Computed values

According to r2SCAN+rVV10, amorphous Si93Sr7 oxynitride with 67% N (remark: a learned potential made the glass) has a vibrational entropy at 300 K of 1.41 k_B per atom and a zero-point energy of 106 meV/atom.
According to r2SCAN, harmonic, orthorhombic Nb₃W intermetallic (space group Cmme) has a ratio of the lowest phonon gap's upper edge to its lower (1 if there is no gap) by r2SCAN of 1, a zero-point energy by r2SCAN of 29.5 meV per atom and a vibrational entropy at 298 K by r2SCAN of 134.4 J/(mol K).
According to r²SCAN, tetragonal Sr₂Mg₄Au₃Zn intermetallic (space group P-4m2) has an energy above hull of 67 meV/atom, a cohesive energy of 2.72 eV/atom, a states at Fermi level of 0.49 per eV per atom, an unenhanced Sommerfeld coefficient of 11.6 mJ/(mol K²), a density of 6.45 g/cm³ and a formation energy with spin-orbit coupling of -0.512 eV/atom.
At the PBEsol+DMFT level, orthorhombic Y₂PdZnAl₄ intermetallic (space group Amm2) shows an electronic heat capacity coefficient γ of 6.592 mJ/(mol K²).
At the r2SCAN+rVV10 level, monoclinic La₂YScBi₄ intermetallic (space group P2/m) shows an energy above hull of 25 meV/atom, a cohesive energy of 4.53 eV/atom, a states at Fermi level of 0.12 per eV per atom, an unenhanced Sommerfeld coefficient of 2.16 mJ/(mol K²), a density of 7.95 g/cm³ and a formation energy with spin-orbit coupling of -1.115 eV/atom.
According to r²SCAN, tetragonal TbCo₂B₂ (terbium cobalt boride) (space group I4/mmm) has a vibrational entropy (50 K) of 6.5 J/(mol K), a vibrational entropy (100 K) of 26.0 J/(mol K), a vibrational entropy (200 K) of 67.0 J/(mol K), a vibrational entropy (298 K) of 102.0 J/(mol K), a vibrational entropy (600 K) of 177.5 J/(mol K) and a vibrational entropy (1000 K) of 238.5 J/(mol K).
At the r²SCAN level, tetragonal Ba₄Mg₃Ag intermetallic (space group P4/mmm) shows an energy above hull of 35 meV/atom, a cohesive energy of 2.11 eV/atom, a states at Fermi level of 0.96 per eV per atom, an unenhanced Sommerfeld coefficient of 18.16 mJ/(mol K²) and a density of 3.80 g/cm³.
According to r²SCAN, Au₁₀In₃ (In → Pb substitution at 3 of 6 In sites) (remark: it fails the test of stability) has a volume change on forming from the elements of -1.53 %, a heat of formation of -0.0661 eV/atom and an energy above competing phases of 0.021 eV/atom.
At the PBEsol+DMFT level, tetragonal Pd₅Ag₄ intermetallic (space group I4/mmm) shows an electronic heat capacity coefficient γ of 9.864 mJ/(mol K²).
According to r²SCAN, tetragonal Zr₂InSb₃ (zirconium indium antimonide) (space group P-4m2) has an energy above hull of 43 meV/atom, a cohesive energy of 4.15 eV/atom, a states at Fermi level of 0.35 per eV per atom, an unenhanced Sommerfeld coefficient of 4.98 mJ/(mol K²), a density of 7.64 g/cm³ and a formation energy with spin-orbit coupling of -0.586 eV/atom.
Experiment gives FeB4 (Pnnm) a Sommerfeld coefficient of 10.2 mJ/(mol K²) (from the specific heat). At the PBEsol+DMFT level, orthorhombic iron tetraboride (FeB₄) (space group Pnnm) shows an electronic heat capacity coefficient γ of 5.040 mJ/(mol K²).
According to PBEsol+DMFT, CrRu5 (space group Cmmm) has an electronic heat capacity coefficient γ of 22.452 mJ/(mol K²).
At the r²SCAN level, orthorhombic MnIr₃Zn₂ intermetallic (space group Cmmm) shows an energy above hull of 25 meV/atom, a cohesive energy of 4.88 eV/atom, a states at Fermi level of 0.53 per eV per atom, an unenhanced Sommerfeld coefficient of 7.50 mJ/(mol K²), a density of 15.6 g/cm³ and a formation energy with spin-orbit coupling of -0.276 eV/atom.
According to r2SCAN+rVV10, rhombohedral YbCaSbI (space group R3m) has an energy above hull of 52 meV/atom, a cohesive energy of 3.60 eV/atom, a states at Fermi level of 0.30 per eV per atom, an unenhanced Sommerfeld coefficient of 2.84 mJ/(mol K²), a density of 5.80 g/cm³ and a formation energy with spin-orbit coupling of -1.395 eV/atom.
At the r²SCAN level, rhombohedral Sr₃NiRhO₆ (strontium nickel rhodium oxide) (space group R-3c) shows an energy above hull of 0.0 meV/atom, a cohesive energy of 5.13 eV/atom, a states at Fermi level of 0.32 per eV per atom, an unenhanced Sommerfeld coefficient of 8.2 mJ/(mol K²) and a density of 5.92 g/cm³.
According to r²SCAN, tetragonal LaMg₉Pt₂ intermetallic (space group I4₁/amd) has an energy above hull of 44 meV/atom, a cohesive energy of 2.98 eV/atom, a states at Fermi level of 0.58 per eV per atom, an unenhanced Sommerfeld coefficient of 16.4 mJ/(mol K²), a density of 4.87 g/cm³ and a formation energy with spin-orbit coupling of -0.415 eV/atom.